Compound  Space group  measured  Theory  Result
CePa9O20  P-1  -  r2SCAN  E above hull 0.0 meV atom⁻¹; cohesive energy Ec 7.81 eV atom⁻¹; density of states at the Fermi level 0.16 per eV per atom; unrenormalised electronic heat capacity coefficient 11.4 mJ/(mol K²); volumetric mass density 10.23 g/cm³; ΔHf (incl. SOC) -3.882 eV atom⁻¹
BaLaAu2  Pmn21  -  r2SCAN  E above hull 22 meV atom⁻¹; cohesive energy Ec 4.03 eV atom⁻¹; density of states at the Fermi level 0.84 per eV per atom; unrenormalised electronic heat capacity coefficient 7.92 mJ/(mol K²); volumetric mass density 9.17 g/cm³; ΔHf (incl. SOC) -0.834 eV atom⁻¹
NiSe2Br  C2/m  -  r²SCAN+rVV10  E above hull 97 meV atom⁻¹; cohesive energy Ec 3.24 eV atom⁻¹; density of states at the Fermi level 0.41 per eV per atom; unrenormalised electronic heat capacity coefficient 3.84 mJ/(mol K²); volumetric mass density 5.48 g/cm³
Mg6Ga5Sn  Immm  -  r2SCAN  E above hull 78 meV atom⁻¹; cohesive energy Ec 2.42 eV atom⁻¹; density of states at the Fermi level 0.32 per eV per atom; unrenormalised electronic heat capacity coefficient 8.9 mJ/(mol K²); volumetric mass density 4.41 g/cm³; ΔHf (incl. SOC) -0.111 eV atom⁻¹
MgTiIn2  P4/mmm  -  r2SCAN  E above hull 0.0 meV atom⁻¹; cohesive energy Ec 3.01 eV atom⁻¹; density of states at the Fermi level 0.22 per eV per atom; unrenormalised electronic heat capacity coefficient 2.12 mJ/(mol K²); volumetric mass density 6.18 g/cm³
hexagonal Laves phase TaFe2  -  formation enthalpy -57.8 kJ/mol  r2SCAN  E above hull 0.0 meV atom⁻¹; cohesive energy Ec 5.85 eV atom⁻¹; density of states at the Fermi level 0.84 per eV per atom; unrenormalised electronic heat capacity coefficient 5.97 mJ/(mol K²); volumetric mass density 12 g/cm³; ΔHf (incl. SOC) -0.088 eV atom⁻¹
K3Pu2Cl8  Cmmm  -  r²SCAN+rVV10  E above hull 45 meV atom⁻¹; cohesive energy Ec 3.95 eV atom⁻¹; density of states at the Fermi level 0.69 per eV per atom; unrenormalised electronic heat capacity coefficient 21.2 mJ/(mol K²); volumetric mass density 4.22 g/cm³; ΔHf (incl. SOC) -2.320 eV atom⁻¹
Ca4ZnSn2  R-3m  -  r2SCAN  E above hull 48 meV atom⁻¹; cohesive energy Ec 2.97 eV atom⁻¹; density of states at the Fermi level 0.06 per eV per atom; unrenormalised electronic heat capacity coefficient 1.05 mJ/(mol K²); volumetric mass density 3.59 g/cm³; ΔHf (incl. SOC) -0.634 eV atom⁻¹
ZrCuAg2  Pmm2  -  r2SCAN  E above hull 102 meV atom⁻¹; cohesive energy Ec 3.83 eV atom⁻¹; density of states at the Fermi level 0.46 per eV per atom; unrenormalised electronic heat capacity coefficient 4.28 mJ/(mol K²); volumetric mass density 8.94 g/cm³
La2CuAl  Imm2  -  r2SCAN  E above hull 46 meV atom⁻¹; cohesive energy Ec 4.10 eV atom⁻¹; density of states at the Fermi level 0.82 per eV per atom; unrenormalised electronic heat capacity coefficient 7.72 mJ/(mol K²); volumetric mass density 6.19 g/cm³
BaMgRhIn2  P4/mmm  -  r2SCAN  E above hull 80 meV atom⁻¹; cohesive energy Ec 3.30 eV atom⁻¹; density of states at the Fermi level 0.48 per eV per atom; unrenormalised electronic heat capacity coefficient 5.65 mJ/(mol K²); volumetric mass density 6.02 g/cm³
V7Au  Pm-3  -  r2SCAN  E above hull 0.0 meV atom⁻¹; cohesive energy Ec 4.59 eV atom⁻¹; density of states at the Fermi level 1.19 per eV per atom; unrenormalised electronic heat capacity coefficient 22.48 mJ/(mol K²); volumetric mass density 8.35 g/cm³; ΔHf (incl. SOC) -0.093 eV atom⁻¹
Fe5RhIr2  I4/mmm  -  r2SCAN  E above hull 0.0 meV atom⁻¹; cohesive energy Ec 5.57 eV atom⁻¹; density of states at the Fermi level 0.29 per eV per atom; unrenormalised electronic heat capacity coefficient 5.52 mJ/(mol K²); volumetric mass density 12.1 g/cm³; ΔHf (incl. SOC) -0.188 eV atom⁻¹
Ca2LaNi2  C2/c  -  r2SCAN  E above hull 88 meV atom⁻¹; cohesive energy Ec 3.56 eV atom⁻¹; density of states at the Fermi level 0.70 per eV per atom; unrenormalised electronic heat capacity coefficient 8.30 mJ/(mol K²); volumetric mass density 4.33 g/cm³
La3Rh8In  R3m  -  r2SCAN  E above hull 52 meV atom⁻¹; cohesive energy Ec 5.39 eV atom⁻¹; density of states at the Fermi level 0.95 per eV per atom; unrenormalised electronic heat capacity coefficient 26.9 mJ/(mol K²); volumetric mass density 10.26 g/cm³
Ti4WZn3  P4/mmm  -  r2SCAN  E above hull 22 meV atom⁻¹; cohesive energy Ec 4.08 eV atom⁻¹; density of states at the Fermi level 0.58 per eV per atom; unrenormalised electronic heat capacity coefficient 10.88 mJ/(mol K²); volumetric mass density 7.59 g/cm³; ΔHf (incl. SOC) -0.187 eV atom⁻¹
Mg8AuGa2  Immm  -  r2SCAN  E above hull 43 meV atom⁻¹; cohesive energy Ec 2.28 eV atom⁻¹; density of states at the Fermi level 0.29 per eV per atom; unrenormalised electronic heat capacity coefficient 7.4 mJ/(mol K²); volumetric mass density 4.05 g/cm³; ΔHf (incl. SOC) -0.211 eV atom⁻¹
Ba3In4  Immm  -  r2SCAN  E above hull 29 meV atom⁻¹; cohesive energy Ec 2.83 eV atom⁻¹; density of states at the Fermi level 0.13 per eV per atom; unrenormalised electronic heat capacity coefficient 2.17 mJ/(mol K²); volumetric mass density 5.26 g/cm³
YMg3Ni7Rh  R3m  -  r2SCAN  E above hull 27 meV atom⁻¹; cohesive energy Ec 4.21 eV atom⁻¹; density of states at the Fermi level 0.88 per eV per atom; unrenormalised electronic heat capacity coefficient 25.0 mJ/(mol K²); volumetric mass density 6.80 g/cm³
LaScPt2  Amm2  -  r2SCAN  E above hull 101 meV atom⁻¹; cohesive energy Ec 6.03 eV atom⁻¹; density of states at the Fermi level 0.63 per eV per atom; unrenormalised electronic heat capacity coefficient 5.96 mJ/(mol K²); volumetric mass density 10.84 g/cm³; ΔHf (incl. SOC) -1.163 eV atom⁻¹
EuHg3  P63/mmc  -  r2SCAN  E above hull 0.0 meV atom⁻¹; cohesive energy Ec 1.37 eV atom⁻¹; density of states at the Fermi level 0.57 per eV per atom; unrenormalised electronic heat capacity coefficient 5.40 mJ/(mol K²); volumetric mass density 12.06 g/cm³; ΔHf (incl. SOC) -0.512 eV atom⁻¹
Mn2GaB2  Cmmm  -  r2SCAN  E above hull 89 meV atom⁻¹; cohesive energy Ec 4.62 eV atom⁻¹; density of states at the Fermi level 0.29 per eV per atom; unrenormalised electronic heat capacity coefficient 3.45 mJ/(mol K²); volumetric mass density 6.72 g/cm³
Sr3GaAlSi2  Imm2  -  r2SCAN  E above hull 0.0 meV atom⁻¹; cohesive energy Ec 3.56 eV atom⁻¹; density of states at the Fermi level 0.27 per eV per atom; unrenormalised electronic heat capacity coefficient 4.55 mJ/(mol K²); volumetric mass density 3.60 g/cm³
Ca2Pt3AuGe4  P-4m2  -  r2SCAN  E above hull 21 meV atom⁻¹; cohesive energy Ec 4.75 eV atom⁻¹; density of states at the Fermi level 0.37 per eV per atom; unrenormalised electronic heat capacity coefficient 8.7 mJ/(mol K²); volumetric mass density 9.97 g/cm³; ΔHf (incl. SOC) -0.732 eV atom⁻¹
NiRh3As2  Ibam  -  r2SCAN  E above hull 85 meV atom⁻¹; cohesive energy Ec 4.84 eV atom⁻¹; density of states at the Fermi level 0.44 per eV per atom; unrenormalised electronic heat capacity coefficient 6.18 mJ/(mol K²); volumetric mass density 10.24 g/cm³
La3SbAsO  P21/m  -  r²SCAN+rVV10  E above hull 47 meV atom⁻¹; cohesive energy Ec 5.71 eV atom⁻¹; density of states at the Fermi level 0.40 per eV per atom; unrenormalised electronic heat capacity coefficient 5.64 mJ/(mol K²); volumetric mass density 5.84 g/cm³; ΔHf (incl. SOC) -2.148 eV atom⁻¹
BaV7O9  P4/mmm  -  r²SCAN+U  E above hull 186 meV atom⁻¹; density of states at the Fermi level 0.13 per eV per atom; unrenormalised electronic heat capacity coefficient 5.4 mJ/(mol K²); volumetric mass density 5.52 g/cm³
hcp zinc metal (Zn)  P63/mmc  cohesive energy 31.25 kcal/mol (heat of atomisation at 298 K), Sommerfeld coefficient 0.64 mJ/(mol K²) (from the heat capacity), density 7.13 g/cm³ (distorted hcp)  r2SCAN  E above hull 0.0 meV atom⁻¹; cohesive energy Ec 1.47 eV atom⁻¹; density of states at the Fermi level 0.18 per eV per atom; unrenormalised electronic heat capacity coefficient 0.43 mJ/(mol K²); volumetric mass density 7.57 g/cm³
FePd2Se6  C2/m  -  r²SCAN+rVV10  E above hull 67 meV atom⁻¹; cohesive energy Ec 3.60 eV atom⁻¹; density of states at the Fermi level 0.27 per eV per atom; unrenormalised electronic heat capacity coefficient 5.76 mJ/(mol K²); volumetric mass density 6.43 g/cm³
Sr2MgPt4Sb3  P-4m2  -  r2SCAN  E above hull 24 meV atom⁻¹; cohesive energy Ec 4.48 eV atom⁻¹; density of states at the Fermi level 0.40 per eV per atom; unrenormalised electronic heat capacity coefficient 9.5 mJ/(mol K²); volumetric mass density 9.84 g/cm³; ΔHf (incl. SOC) -0.879 eV atom⁻¹
CaCeCu2Ge2  P-3m1  -  r2SCAN  E above hull 0.0 meV atom⁻¹; cohesive energy Ec 4.22 eV atom⁻¹; density of states at the Fermi level 0.35 per eV per atom; unrenormalised electronic heat capacity coefficient 4.92 mJ/(mol K²); volumetric mass density 6.21 g/cm³
V5Ru6Pt  Immm  -  r2SCAN  E above hull 71 meV atom⁻¹; cohesive energy Ec 5.86 eV atom⁻¹; density of states at the Fermi level 0.76 per eV per atom; unrenormalised electronic heat capacity coefficient 21.5 mJ/(mol K²); volumetric mass density 10.76 g/cm³; ΔHf (incl. SOC) -0.291 eV atom⁻¹